Calculations on Cs3Sb2Br9 [#164] with HSEsol yield a lattice constant a of 7.885 Å and a lattice constant c of 9.650 Å. In experiments on it, a = 7.902, c = 9.712 Å (layered vacancy-ordered perovskite, 300 K, powder XRD). With r²SCAN+D3(BJ), we obtain for C13H9NSe [P212121] (at 1 GPa) a lattice constant a of 5.654 Å, a lattice constant b of 8.553 Å, a lattice constant c of 19.39 Å, a density of 1.829 g/cm³, a mean distance to the nearest neighbour of 1.174 Å and a shortest distance from C to its first shell of neighbours of 1.079 Å. Experimentally, C13H9NSe (P212121) has a = 5.888, b = 8.761, c = 20.308 Å (163 K, diffraction, on the paper's own axes). With r2SCAN, we obtain for TiNb5 [#65] (under 5 GPa pressure) a lattice constant a of 4.599 Å, a lattice constant b of 13.81 Å, a lattice constant c of 3.273 Å, a density of 8.183 g/cm³, a mean distance to the nearest neighbour of 2.802 Å and a shortest distance from Ti to its first shell of neighbours of 2.823 Å. With RPBE, we obtain for rhodochrosite (MnCO3) [R-3c] a lattice constant a of 4.861 Å and a lattice constant c of 16.245 Å. When MnCO3 (R-3c) is measured, a = 4.74, c = 15.54 Å (rhodochrosite). Calculations on Sc2CuAuC [P4/mmm] (at 4 GPa) with r2SCAN yield a lattice constant a of 4.482 Å, a lattice constant c of 3.788 Å, a density of 7.907 g/cm³, a mean distance to the nearest neighbour of 2.241 Å and a mean distance from the Cu site to its 2 nearest neighbours of 1.894 Å. Calculations on HfPd8 [#139] with r2SCAN yield a lattice constant a of 8.361 Å, a lattice constant c of 3.947 Å, a density of 12.40 g/cm³, a mean distance to the nearest neighbour of 2.775 Å, a shortest distance from Pd to its first shell of neighbours of 2.774 Å and a longest distance from Pd to its first shell of neighbours of 2.812 Å. Calculations on Ga2Al2AsSb3 [P3m1] with r2SCAN yield a lattice constant a of 4.261 Å, a lattice constant c of 14.07 Å, a density of 4.754 g/cm³ and a mean distance to the nearest neighbour of 2.587 Å. Calculations on livingstonite HgSb4S8 with SCAN yield a lattice constant a of 22.063 Å, a lattice constant b of 3.944 Å, a lattice constant c of 30.534 Å and a cell angle β of 104.43 degrees. With r2SCAN, we obtain for Fr2NbOF5 [#107] a lattice constant a of 6.465 Å, a lattice constant c of 9.902 Å, a density of 5.216 g/cm³, a mean distance to the nearest neighbour of 2.217 Å, a shortest distance from F to its first shell of neighbours of 1.956 Å and a longest distance from F to its first shell of neighbours of 2.088 Å. With r²SCAN+D3(BJ), we obtain for phosphorus substituting for sulfur in InGaSSe [#12] (1 of 6 replaced) a lattice constant a of 10.64 Å, a lattice constant b of 3.880 Å, a lattice constant c of 10.02 Å, a mean distance from the doped site to its 3 nearest neighbours of 2.386 Å and a change in volume per atom of -0.105 %. With r2SCAN, we obtain for cubic spinel ZnGa2O4 a lattice constant a of 8.343 Å. In the lab, ZnGa2O4 (Fd-3m) shows a = 8.335 Å (cubic spinel, powder, x-ray diffraction). Calculations on V substituting for Mn in TiMnCu4In2 [P4/mmm] (1 in 4) with PBEsol yield a lattice constant a of 4.363 Å, a lattice constant c of 6.068 Å, a mean distance from the doped site to its 8 nearest neighbours of 2.658 Å and a change in volume per atom of 0.067 %. With BLYP, we obtain for rocksalt HoN a lattice constant a of 4.929 Å. When HoN (Fm-3m) is measured, a = 4.874 Å (NaCl type). Calculations on Hf2TiVO8 [#25] (under 4.5 GPa pressure) with r2SCAN yield a lattice constant a of 3.818 Å, a lattice constant b of 3.882 Å, a lattice constant c of 9.874 Å, a density of 6.623 g/cm³, a mean distance to the nearest neighbour of 1.953 Å and a shortest distance from Hf to its first shell of neighbours of 1.983 Å. With r2SCAN, we obtain for tellurium substituting for antimony (next to 4 Al) in InAl3Sb4 [#115] (1 of 16 replaced) a lattice constant a of 4.456 Å, a lattice constant c of 12.49 Å, a mean distance from the doped site to its 4 nearest neighbours of 2.778 Å and a change in volume per atom of 0.690 %. Calculations on V substituting for Ti in Ti2NbZn3 [P4/mmm] (1 in 8) with r2SCAN yield a lattice constant a of 2.815 Å, a lattice constant c of 11.68 Å, a mean distance from the doped site to its 12 nearest neighbours of 2.768 Å and a change in volume per atom of 0.143 %. Calculations on Al substituting for In (site 2 of 2) in ZrPt12In3 [P4/mmm] (1 in 6) with r2SCAN yield a lattice constant a of 4.008 Å, a lattice constant c of 15.96 Å, a mean distance from the doped site to its 12 nearest neighbours of 2.793 Å and a change in volume per atom of -1.068 %. With PBEsol, we obtain for Ga substituting for Si in SiBi3S6 [Cmc21] (1 in 4) a lattice constant a of 10.90 Å, a lattice constant b of 13.67 Å, a lattice constant c of 6.550 Å, a mean distance from the doped site to its 4 nearest neighbours of 2.290 Å and a change in volume per atom of -0.161 %. With r2SCAN, we obtain for Cu3Pd3In2SnSb [Pm] (+1.5% biaxial strain in the (001) plane) a lattice constant a of 5.497 Å, a lattice constant b of 4.439 Å, a lattice constant c of 7.469 Å, a density of 8.928 g/cm³, a mean distance to the nearest neighbour of 2.628 Å and a shortest distance from Sb to its first shell of neighbours of 2.473 Å. Calculations on Pt3TaTeSe7 [Pm] with rVV10 yield a lattice constant a of 5.806 Å, a lattice constant b of 3.767 Å, a lattice constant c of 12.88 Å, a density of 8.532 g/cm³, a mean distance to the nearest neighbour of 2.573 Å and a β of the conventional cell of 91.22 °. With r2SCAN, we obtain for tin substituting for manganese in AlB2-type MnB2 [#191] (1 of 8 replaced) a lattice constant a of 3.032 Å, a lattice constant c of 3.266 Å, a mean distance from the doped site to its 12 nearest neighbours of 2.467 Å and a change in volume per atom of 9.648 %. With rev-vdW-DF2, we obtain for Pt3Se4Te2 [#8] (under 4.5 GPa pressure) a lattice constant a of 11.72 Å, a lattice constant b of 3.859 Å, a lattice constant c of 8.218 Å, a density of 10.34 g/cm³ and a mean distance to the nearest neighbour of 2.567 Å. Calculations on CeSn3 [#221] with PBE+D3 yield a lattice constant a of 4.655 Å. In the lab, it shows a = 4.71 Å (L1_2). Calculations on NbMo4Si [Amm2] (+2% uniaxial strain along [001]) with r2SCAN yield a lattice constant a of 3.215 Å, a lattice constant b of 4.306 Å, a lattice constant c of 13.44 Å, a density of 9.010 g/cm³, a mean distance to the nearest neighbour of 2.686 Å and a shortest distance from Si to its first shell of neighbours of 2.688 Å.